When Ni(001) on S-ended Ti2SC(0001) (211 MAX structure) is calculated with r2SCAN+rVV10, the reversible work per unit area to separate the interface into two free surfaces is 2.72 J m-2, the work of adhesion W_ad (at most 2γ_metal) is 2.72 J m-2, the contact angle θ is 93.8 degrees and the interface spacing is 1.65 Å.
When hexagonal Sm2Mn3Cu9P7 (space group No. 174) is calculated with r2SCAN, the number of 3p electrons per phosphorus atom in filled states is 4.2 and the P 3p-band center vs. E_F (occupied states) is -4.67 eV.
We ran r2SCAN+rVV10 with HSE06 band edges on the H interstitial (H_i) in 4H-SnS2 (space group No. 186) (growth conditions giving the lowest defect formation energy) (remark: further charges may be stable) and found that its defect formation energy at the valence band maximum (q = +1) is -0.52 eV and its defect formation energy at the valence band maximum (q = -1) is 3.73 eV.
When a neutral Rh vacancy (V_Rh) (next to 12 Rh) in tetragonal FeRh4 (space group No. 139) (25-atom simulation cell) is calculated with HSEsol (remark: not the ground state; doubtful), the total spin moment per cell is 25.41 μB.
We ran r2SCAN+rVV10 on Ta2Co3Cu (space group R-3m) and found that its N(E) within ~0.2 eV of E_F is 0.886 states/eV per atom.
When cubic MnCo3C (space group No. 221) is calculated with r2SCAN, the saturation magnetization is 1.70 T and the P(E_F) is 56 %.
We ran G0W0 with the Bethe-Salpeter equation (from r2SCAN) on double perovskite La2MgSnO6 (remark: estimated for the indirect exciton, with the direct one at 6.28 eV) and found that its calculated optical band gap (G0W0-BSE) is 6.02 eV.
We ran r2SCAN on Na2CeAu2Se4 (space group C2/m) and found that its calculated band-gap energy is 0.00 eV.
When tetragonal Sc2Al2Ge2C (space group No. 139) is calculated with r2SCAN, the DOS(E_F) is 0.095 per eV per atom.
When orthorhombic Sr5Al2F16 (space group No. 68) is calculated with r2SCAN (remark: has imaginary modes), the largest imaginary phonon frequency is -18 cm^-1, the ω_max is 685 cm^-1 and the zone-center wavenumber ν_LO of the highest longitudinal mode is 685 cm^-1.
When rhombohedral In4GaPSb4 (space group No. 160) is calculated with r2SCAN, the N(E) within ~0.2 eV of E_F is 0.037 states/eV per atom.
Experiment gives Sr2Nb2O7 (layered perovskite, Cmc21) a band gap of 3.9 eV. We ran HSE06 on monoclinic Sr2Nb2O7 (space group No. 12) and found that its calculated band-gap energy is 5.60 eV.
We ran GW (G₀W₀@r2SCAN) on tetragonal MgC2 (space group No. 136) (biaxially strained by +1.5% in the (110) plane) and found that its calculated minimum direct band gap is 5.126 eV.
When cubic Sr2MgMoO6 is calculated with r2SCAN, the modulus of elasticity in shear is 91.1 GPa, the elastic modulus (E) is 226 GPa, the Poisson's ratio (μ) is 0.24, the density is 5.28 g/cc, the bulk modulus of elasticity is 144 GPa and the A^U is 0.01.
We ran r2SCAN+U on cubic LiBa2PuO6 (space group No. 225) and found that its volume per atom is 14.5 Å^3/atom.
Measurements on SiS2 (I-42d) find a volume of 21.34 Å³/atom (diffraction). When HP3-SiS2 is calculated with LDA, the volume per atom is 20.7 Å^3/atom.
When monoclinic Bi2MnSnS6 (space group No. 14) is calculated with r2SCAN+rVV10, the enthalpy of formation is -0.58 eV/atom.
When L10 NiPt (+4.5% shear, axes [001] and [100]) is calculated with r2SCAN, the average nearest-neighbour interatomic distance is 2.580 Å, the minimum first-shell distance around Ni is 2.580 Å and the maximum first-shell bond length around nickel is 2.707 Å.
We ran r2SCAN on tetragonal VMn2Co5 (space group No. 139) and found that its V 3d projected DOS at the Fermi level (states/eV per V atom) is 1.28, its Mn 3d projected DOS at the Fermi level (states/eV per Mn atom) is 0.28 and its Co 3d projected DOS at the Fermi level (states/eV per Co atom) is 0.44.
We ran r2SCAN+rVV10 on monoclinic Cs2Y2ZrS6 (space group No. 12) and found that its density-of-states mass of conduction electrons is 0.93 m_0, its effective conduction band density of states (300 K) is 2.3e+19 cm⁻³, its energy difference between the first and second conduction bands is 0.37 eV, its m_h is 0.90 m_0, its valence-band density-of-states effective mass is 2.2 m_0 and its N_v at room temperature is 8.2e+19 cm⁻³.
We ran r2SCAN on orthorhombic ZrFe2GeC (space group No. 63) and found that its calculated band-gap energy is 0.00 eV.
When trigonal Ga6P2NSb3 (space group No. 156) is calculated with PBEsol, the enthalpy of formation is -0.03 eV/atom.
When MgAu2Al2 (space group Pmmn) is calculated with r2SCAN, the ratio of absorption cross-section to particle volume for a small sphere suspended in water at wavelengths of 400 to 700 nm is 17 μm²/μm³ and the ratio of absorption cross-section to particle volume for a small sphere suspended in water at wavelengths of 700 to 1350 nm is 5.0 μm²/μm³.
When F substituting for O (F_O) in CrVO4-type InPO4 (Wyckoff position 8f (0, 0.25, 0.06), at the chemical potential limit most favorable to the defect) is calculated with r2SCAN with HSE06 band edges (remark: further charges may be stable), the defect formation energy at the valence band maximum (q = +1) is -2.49 eV, the defect formation energy at the valence band maximum (q = 0) is 1.16 eV and the defect formation energy at the valence band maximum (q = -1) is 5.82 eV.
We ran r2SCAN on Y5CuAl4 (space group P4/mmm) and found that its enthalpy of formation is -0.39 eV/atom.
When rhombohedral Sr2CaNi7B2 (space group No. 166) is calculated with r2SCAN, the Sr 4d projected DOS at the Fermi level (states/eV per Sr atom) is 0.20, the Ca 3d projected DOS at the Fermi level (states/eV per Ca atom) is 0.069, the Ni 3d projected DOS at the Fermi level (states/eV per Ni atom) is 0.17 and the B 2p projected DOS at the Fermi level (states/eV per B atom) is 0.17.
When orthorhombic MgSnZn2O4 (space group No. 25) is calculated with rVV10, the electron effective mass m* is 0.60 m_0.
We ran r2SCAN on Sc12Co5Al (space group Immm) and found that its DOS(E_F) is 0.74 per eV per atom.
We ran r2SCAN on MgZr5Zn6 (space group Immm) and found that its interband part of Im ε(ω) at a photon energy of 0.5 eV is 43, its interband part of Im ε(ω) at a photon energy of 0.75 eV is 40, its interband part of Im ε(ω) at a photon energy of 1 eV is 29, its interband part of Im ε(ω) at a photon energy of 1.25 eV is 26, its interband part of Im ε(ω) at a photon energy of 1.5 eV is 29 and its interband part of Im ε(ω) at a photon energy of 2 eV is 23.
We ran r2SCAN+D3(BJ) on an atomically thin sheet of InGaTe2 and found that its calculated maximum gap around the Fermi energy is 1.692 eV and its calculated E_gap (HOMO-LUMO) is 1.692 eV.
We ran r2SCAN on the (10-10) surface plane of hexagonal BaTiBi3 (space group No. 194) (t_film = 19.5 Å) and found that its N(E) within ~0.2 eV of E_F is 0.558 states/eV per atom.
When tetragonal BiCoO3 (space group P4mm) is calculated with r2SCAN+U, the compression modulus is 89 GPa.